Computed values

tetragonal Al4 As2 Bi1 N1 (I-4) / PET-OMAD-S (machine-learned potential) / lowest optical phonon frequency at Γ (imaginary shown as negative): 82.29 cm-1
rhombohedral Ag1 In1 Se1 Te1 (R-3m) / HSE06 / heat of formation: -0.33 eV per atom
orthorhombic PbZrO3(100)/cubic BAs(110) heterojunction / r2SCAN+rVV10 with HSE06 band edges / valence band discontinuity ΔEv (positive if higher in PbZrO3): -0.92 eV / conduction band discontinuity ΔEc (positive if higher in PbZrO3): 0.86 eV
K2Na2TeS (P4mm) / r2SCAN+rVV10 / S 3p orbital occupancy per atom: 5.4 / centroid of the occupied S 3p PDOS (E_VBM = 0): -0.97 eV
triclinic Al13 Na1 Te20 Zn1 (P1) / r2SCAN / net magnetization: 0.00 Bohr magnetons per atom
orthorhombic Cs1 S4 Si1 Tb1 (P2_12_12_1) / r2SCAN+rVV10 and r2SCAN / Fröhlich α (electrons): 4.38 / polaron binding energy E_pol (electron): 115 meV / mean energy of the longitudinal polar phonons: 25 meV
MgTiIrGa (F-43m) / r2SCAN / imaginary part of the interband dielectric function at 0.5 eV: 0.79 / imaginary part of the interband dielectric function at 0.75 eV: 21 / imaginary part of the interband dielectric function at 1 eV: 28 / imaginary part of the interband dielectric function at 1.25 eV: 46 / imaginary part of the interband dielectric function at 1.5 eV: 53 / imaginary part of the interband dielectric function at 2 eV: 20
monoclinic Ca4 O9 Ru2 (P2_1/c) / r2SCAN / electron effective mass: 5.70 m₀
InGa3O6 (R-3), temperature: 300, bands: hse06, carriers: electrons, doping: 19 / derived from HSE06 and from r2SCAN's bands fitted to HSE06's (with spin-orbit coupling) / theoretical SOC-corrected band gap: 3.90 eV [experimental value: In0.5Ga1.5O3 (alloy, monoclinic beta-Ga2O3 type (dominant), C2/m): band gap = 4.55 eV (film)]
PrAlO3 (Pm-3m) / r2SCAN / bulk modulus B0: 217 GPa
tetragonal Cu1 Ni5 Sb2 (I4/mmm) / PBEsol / cell volume per atom: 12.7 A^3/atom
Nb6SnBi (Pm-3) / r2SCAN / shear modulus: 53.1 GPa / Young modulus: 144 GPa / Poisson's ratio ν: 0.36 / crystal density: 9.70 g/cm3 / bulk modulus (K): 169 GPa / universal anisotropy factor AU: 0.39
anatase TiO2(101) surface / r2SCAN+rVV10 / surface IP: 7.75 eV [experimental value: surface ionisation energy = 8.07 eV ((101) face, photoelectron spectroscopy)]
monoclinic Sc2 Si4 Zr3 (P2_1/c) / r2SCAN / mean Sc Bader volume: 12.4 Å3 / mean Zr Bader volume: 15.5 Å3 / mean Si Bader volume: 24.9 Å3
tetragonal FePt(001) contact on cubic BaZrO3(100) / r2SCAN+rVV10 with HSE06 band edges (remark: this method failed a lab check: a barrier's change between two metals on one substrate) / n-type barrier height: 1.04 eV / p-type barrier height: 3.64 eV
tetragonal Ta1 W4(100) surface (I4/m), slab thickness = 7.1 Å / r2SCAN / WF: 4.42 eV